DFT results

Al2KNaSi2 [P4mm] by HSE06 => calculated band gap 0.0 eV
Au6MnZn [P4/mmm] by r²SCAN => calculated band gap 0.0 eV
Bi2Pd6Te [Immm] by HSE06 => calculated band gap 0.0 eV
InZn [I41/amd] by vdW-DF-cx => calculated band gap 0.0 eV
In2SbAlP3As [Pm] by PBEsol => calculated band gap 0.0 eV
C10H7N5O2 [Cc] by HSE06 => calculated band gap 2.4 eV
AmO6Ra2Ta [I4/m] by HSE06 => calculated band gap 2.9 eV
NiP2Ta [Pnma] by r²SCAN => calculated band gap 0.0 eV
BiErO9W2 [Pnma] by BEEF-vdW (remark: 4f levels left out) => calculated band gap 3.0 eV
AgAl2Co(110) surface [Fm-3m], 6.4 Å film by PBEsol => calculated band gap 0.0 eV
Ba2IrF8 [C2/m] by r²SCAN => calculated band gap 0.6 eV
ClPoPr [P4/nmm] by HSE06 (remark: 4f levels left out) => calculated band gap 0.8 eV
bixbyite Lu2O3 by GW (G₀W₀@r2SCAN) => calculated band gap 5.9 eV; vs experiment: band gap 5.5 eV (optical edge)
ordered BaSe0.25Te0.75 [Cmmm] by HSE06 => calculated band gap 2.3 eV
Ge10Ir4Tb5 [P4/mbm] by r²SCAN (remark: 4f levels left out) => calculated band gap 0.0 eV
BPd [P4/nmm] by HSE06 => calculated band gap 0.0 eV
AuPt8 [Immm] by BEEF-vdW => calculated band gap 0.0 eV
AuF6V [R-3], +3% uniaxial strain along [0001] by M05-2X => calculated band gap 5.1 eV
Cd3P4Rb2Sn [P-3m1] by HSE06+D3 => calculated band gap 1.0 eV
CrTa3(110) surface [P4/mmm], 8.9 Å film by HISS+SOC => calculated band gap 0.0 eV
RbScO2 [P4/nmm] by HSE06 => calculated band gap 5.1 eV
Sr2Ir3CuSb4 [P-4m2] by r²SCAN => calculated band gap 0.0 eV
GeSe2Sr [Pnma] by HSE06 => calculated band gap 1.3 eV
AuO4Sb [Cc] by HSE06 => calculated band gap 1.9 eV
Nb5Cr [Cmmm], at 15 GPa by PBEsol => calculated band gap 0.0 eV
Au2CeIn4 [Pnma] by r²SCAN => calculated band gap 0.0 eV
Cu3F8Te [C222], on the lattice of Ag3TeF8 by PBEsol => calculated band gap 0.0 eV
BiTiZn [I4/mmm] by r²SCAN => calculated band gap 0.0 eV
HfMoPdTi [P4mm], +3.6% biaxial strain in the (001) plane by HSE06 => calculated band gap 0.0 eV
CdO3Sr2 [Imm2], +0.8% biaxial strain in the (001) plane by HSE06 => calculated band gap 2.8 eV
Sr2YS3 [P-3m1] by HSEsol => calculated band gap 0.0 eV
Pt5Al [P4/mmm], (110) surface, 9.8 Å film by HSE06 => calculated band gap 0.0 eV